* scandium gallium germanide (Sc3Ga4Ge2) (space group P-62m): r2SCAN unit cell dimension a 6.896 Å, lattice parameter c 3.898 Å, ρ_calc 5.782 g cm⁻³, nearest-neighbor distance averaged over all atoms 2.616 Å, minimum interatomic distance 2.570 Å
* GaAl4P2As3 (space group Cm): r2SCAN unit cell dimension a 13.12 Å, unit-cell edge length b 3.954 Å, lattice parameter c 9.688 Å
* europium cobalt silicide (EuCo2Si2) (space group I4/mmm): PBEsol unit cell dimension a 3.862 Å, lattice parameter c 9.911 Å, ρ_calc 7.324 g cm⁻³, nearest-neighbor distance averaged over all atoms 2.409 Å, mean Co–neighbor distance (4 nearest neighbors) 2.254 Å; vs lab value: a = 3.913, c = 9.825 Å (30 K, synchrotron powder diffraction)
* TaPt (space group P4/mmm): r2SCAN unit cell dimension a 2.804 Å, lattice parameter c 4.101 Å, ρ_calc 19.37 g cm⁻³, nearest-neighbor distance averaged over all atoms 2.804 Å, minimum interatomic distance 2.804 Å
* Na3TaSe4 (space group I-42m): PBEsol unit cell dimension a 6.443 Å, lattice parameter c 12.30 Å, ρ_calc 3.680 g cm⁻³, nearest-neighbor distance averaged over all atoms 2.579 Å
* Ti6Ge2Si (space group P31m), arsenic-on-silicon substitution (AsSi), 1 out of 6: r2SCAN unit cell dimension a 6.886 Å, lattice parameter c 3.520 Å, mean dopant–neighbour distance over the 9 closest atoms 2.590 Å, change in average atomic volume 0.081 %
* La2PdPtGe2N2 (space group P-4m2): r2SCAN unit cell dimension a 4.007 Å, lattice parameter c 8.782 Å, ρ_calc 8.865 g cm⁻³, nearest-neighbor distance averaged over all atoms 2.152 Å, smallest first-neighbour distance of germanium 1.886 Å, largest Ge–ligand distance in the first coordination shell 1.886 Å
* InGa7P6Sb2 (space group Pm), germanium-on-antimony substitution (GeSb) (next to 3 Ga and 1 In), 1 out of 4: r2SCAN unit cell dimension a 8.017 Å, unit-cell edge length b 3.924 Å, lattice parameter c 12.11 Å, mean dopant–neighbour distance over the 4 closest atoms 2.457 Å, change in average atomic volume -1.626 %
* intermetallic CaYIr2Ga (space group Imm2): r2SCAN unit cell dimension a 4.040 Å, unit-cell edge length b 5.772 Å, lattice parameter c 8.645 Å, ρ_calc 9.608 g cm⁻³, nearest-neighbor distance averaged over all atoms 2.715 Å
* intermetallic CaPd4Sn2 (space group I4/mcm), lithium-on-palladium substitution (LiPd), 1 out of 16: r2SCAN unit cell dimension a 8.022 Å, lattice parameter c 8.508 Å, mean dopant–neighbour distance over the 11 closest atoms 2.866 Å, change in average atomic volume -0.143 %
* intermetallic WMoCuAl5 (space group P4/mmm), titanium-on-tungsten substitution (TiW), 1 out of 4: r2SCAN unit cell dimension a 3.754 Å, lattice parameter c 8.264 Å, mean dopant–neighbour distance over the 12 closest atoms 2.706 Å, change in average atomic volume 0.519 %
* silver bismuth chromium oxide (AgBiCr2O8) (space group I-4), molybdenum-on-chromium substitution (MoCr) (site 1 of 2), 1 out of 8: r2SCAN unit cell dimension a 5.098 Å, lattice parameter c 11.63 Å, mean dopant–neighbour distance over the 4 closest atoms 1.775 Å, change in average atomic volume 1.158 %
* Ga2SeS, bismuth-on-selenium substitution (BiSe) in a sheet, 1 out of 8: HSE06 unit cell dimension a 3.663 Å, unit-cell edge length b 6.452 Å, thickness between the outermost atoms 5.455 Å, mean dopant–neighbour distance over the 3 closest atoms 2.774 Å, relative variation of the area per atom 0.488 %
* L12 scandium trialuminide: rev-vdW-DF2 unit cell dimension a 4.091 Å; vs lab value: a = 4.104 Å (cubic)
* NbS2 (niobium disulfide) (space group R-3m): r2SCAN+D3(BJ) unit cell dimension a 3.366 Å, lattice parameter c 18.09 Å, ρ_calc 4.406 g cm⁻³, nearest-neighbor distance averaged over all atoms 2.471 Å, mean Nb–neighbor distance (6 nearest neighbors) 2.471 Å; vs lab value: NbS2 (rhombohedral, R3m): density 4.4 g/cm³ (298 K)
* P2S3 (space group Pmn21): rVV10 unit cell dimension a 10.81 Å, unit-cell edge length b 5.182 Å, lattice parameter c 4.455 Å, ρ_calc 2.104 g cm⁻³, nearest-neighbor distance averaged over all atoms 2.162 Å
* NaInO2 (sodium indate) (space group R-3m): PBEsol unit cell dimension a 3.242 Å, lattice parameter c 16.377 Å; vs lab value: a = 3.235, c = 16.35 Å (CsCl2I type)
* L12 VPt3, magnesium-on-platinum substitution (Mg_{Pt}), Mg doping level: 4.17%: PBEsol unit cell dimension a 3.873 Å, mean dopant–neighbour distance over the 12 closest atoms 2.746 Å, change in average atomic volume 0.297 %
* α-quartz SiO2 (space group P3121): PBEsol unit cell dimension a 4.958 Å, lattice parameter c 5.453 Å, ρ_calc 2.578 g cm⁻³, nearest-neighbor distance averaged over all atoms 1.621 Å, shortest Si nearest-neighbor distance 1.621 Å; vs lab value: a = 4.913, c = 5.405 Å (alpha-quartz, powder XRD), density 2.648 g/cm³ (quartz, single crystal, 298 K)
* intermetallic TiAu2 (space group I4/mmm), hafnium-on-titanium substitution (HfTi), 1 out of 9: r2SCAN unit cell dimension a 3.450 Å, lattice parameter c 8.599 Å, mean dopant–neighbour distance over the 10 closest atoms 2.847 Å, change in average atomic volume 1.118 %
* C3I3N3 (space group R-3c), at 3 GPa: HSE06+D3 unit cell dimension a 7.627 Å, lattice parameter c 20.57 Å, ρ_calc 4.411 g cm⁻³, nearest-neighbor distance averaged over all atoms 1.573 Å
* CaPdPO6 (space group P312), -1.2% biaxial strain parallel to (0001): r2SCAN unit cell dimension a 4.819 Å, lattice parameter c 5.041 Å, ρ_calc 4.479 g cm⁻³, nearest-neighbor distance averaged over all atoms 1.796 Å, smallest first-neighbour distance of phosphorus 1.695 Å, largest P–ligand distance in the first coordination shell 1.695 Å
* Mo2SiGe3 (space group Amm2): r2SCAN unit cell dimension a 4.653 Å, unit-cell edge length b 4.655 Å, lattice parameter c 8.098 Å, ρ_calc 8.292 g cm⁻³, nearest-neighbor distance averaged over all atoms 2.636 Å
* barium bismuth indium sulfide (Ba2BiInS5) (space group Cmc21): PBE unit cell dimension a 4.201 Å, unit-cell edge length b 18.615 Å, lattice parameter c 12.952 Å; vs lab value: a = 4.253, b = 18.252, c = 12.685 Å (293 K, diffraction, on the paper's own axes)